Simulation summary

| Formula | Symmetry | System | Theory | Volume [Å³ per atom] | experimental value |
|---|---|---|---|---|---|
| B10Hf4Nb2Zn | R-3m, no. 166 | - | r2SCAN | 10.7 | - |
| PdRh2Si3 | Pnma, no. 62 | - | r2SCAN | 14.1 | - |
| Fe4Ir | I4/m, no. 87 | biaxial ε∥ = -2.4%, (100) plane | PBEsol | 11.5 | - |
| AlPS2Se2 | P222, no. 16 | - | r2SCAN | 29.6 | - |
| Cl6F8NbO2Te2V | Pm, no. 6 | - | r2SCAN | 19.1 | - |
| AgNb3V5 | Imm2, no. 44 | - | r2SCAN | 15.4 | - |
| O5TaV | P21/c, no. 14 | - | r2SCAN+U | 16.3 | O5TaV (Pnma): volume = 16.19 Å³/atom (diffraction) |
| CaInPd2 | Fm-3m, no. 225 | - | r2SCAN | 19.0 | - |
| Mo5Nb2Ta | I4/mmm, no. 139 | biaxial ε∥ = -1%, (001) plane | r2SCAN | 16.2 | - |
| ordered Cd0.5Zn0.5Te | Pmn21, no. 31 | - | HSE06 | 32.0 | - |
| Ag2GeMnS4 | I-4, no. 82 | - | r2SCAN | 22.1 | - |
| ZnWO4 | P2/c | +1% uniaxial strain along [001] | SevenNet-0 (machine-learned potential) | 11.6 | unstrained ZnWO4 (P2/c): volume = 11.03 Å³/atom (diffraction) |
| Ga3Y5 | P63/mcm, no. 193 | - | r2SCAN | 26.5 | Ga3Y5 (P4/ncc): volume = 25.85 Å³/atom (diffraction) |
| Mn3Sn | P63/mmc, no. 194 | - | PBE0 | 18.4 | volume = 15.77 Å³/atom (diffraction) |
| BiGa4NP2 | Pmm2, no. 25 | - | PBEsol | 20.0 | - |
| TaHf2W3 | P4/mmm | - | TPSS | 17.7 | - |
| C-type Dy2O3 | - | - | r2SCAN | 14.9 | volume = 15.01 Å³/atom (diffraction) |
| Cs2F5V | P4/mmm, no. 123 | - | r2SCAN | 22.1 | - |
| GeP2Sr5 | C2/c, no. 15 | - | r2SCAN | 32.2 | - |
| In3NbO4 | Imm2, no. 44 | - | LDA | 17.4 | - |
| PtS10Sn2Ti2 | P-3m1, no. 164 | - | rVV10 | 21.2 | - |
| CuO15V6 | P1, no. 1 | - | r2SCAN+U | 11.9 | - |
| As3B2Ga | Imm2, no. 44 | - | r2SCAN | 16.4 | - |
| C3Mo2Ta2 | R3m, no. 160 | - | HSE06 | 11.6 | - |
| O6Pb3Si | R-3, no. 148 | - | LDA | 12.1 | - |
| Fe4Mn | Fmmm, no. 69 | - | r2SCAN | 12.1 | - |
| Co3Fe3Ni2 | R-3m, no. 166 | - | r2SCAN | 11.2 | - |
| Pb2SSe3Sn2 | Pmm2, no. 25 | uniaxial strain ∥ [010]: -0.75% | WC | 27.1 | - |
| GeO8Sc4 | C2/m, no. 12 | - | r2SCAN | 11.9 | - |
| CO5Yb2 | Cmcm, no. 63 | - | r2SCAN | 11.6 | - |
| Li2NaO9Ta3 | P-3m1, no. 164 | - | MACE-MPA-0 (machine-learned potential) | 12.6 | - |
| rock-salt BaO | Fm-3m, no. 225 | under 2 GPa pressure | WC | 20.2 | - |